zinc-blende copper(I) chloride (F4̄3m) by PBE => atomic volume 20.1 A^3/atom; vs experiment: volume = 19.90 Å³/atom (diffraction)
Cs2Ni2(TeO3)3 (R3m) by r2SCAN+U => enthalpy of formation -1.37 eV/atom